Computed values

RaSrPdO2F2 in I4mm was studied in r2SCAN, where its main component Vzz of the EFG tensor at Ra equals -36.0 ×10²¹ V/m², its asymmetry parameter of the electric field gradient at Ra equals 0.00, its main component Vzz of the EFG tensor at Sr equals -0.87 ×10²¹ V/m², its asymmetry parameter of the electric field gradient at Sr equals 0.00, its Sr quadrupolar coupling constant CQ (absolute value) equals 6.38 MHz and its highest Sr NQR frequency equals 1.06 MHz.
Mn3Cr5Fe3Si5 in R3m (+1.5% biaxial strain in the (0001) plane) was studied in PET-OMat-S (machine-learned potential), where its atomic volume equals 12 Å³/atom.
Within r2SCAN+U, monoclinic lanthanum nickel manganite is found to have a calculated electronic band gap of 1.8 eV. When it is measured, the band gap is 1.42 eV (monoclinic B-site ordered double perovskite, ceramic, UV-visible absorption).
Within HSE12, Pt2AuZn in Pmm2 (on the lattice of Pt2CuZn) is found to have a near-Fermi-level density of states (DOS, window half-width ≈ 0.2 eV) of 0.264 states/eV per atom and a ⟨vF⟩ of 9.957 10⁵ m/s.
Within HSE06, the (110) face of CaSn4Te5 in I4/mmm (outermost layer CaSn4Te5, subsurface CaSn4Te5, from the bulk band edges) is found to have a surface ionization energy of 4.0 eV.
Within HSE06 + SOC, the interface of InAsSb (Sb content 25%) with GaAsSb (Sb content 56.25%) on InAs(001) is found to have a conduction band offset ΔEc (positive if lower in the first layer) of 0.416 eV, a valence band offset ΔEv (positive if lower in the second layer) of -0.191 eV, a calculated Eg(first layer) of 0.063 eV and a calculated Eg(second layer) of 0.287 eV.
RbNaMnBr4 in P21/m was studied in r2SCAN+U+rVV10, where its calculated electronic band gap equals 4.0 eV.
Within r2SCAN, CdGeTeO6 in P-31c is found to have a ΔE(VB1–VB2) of 0.00 eV.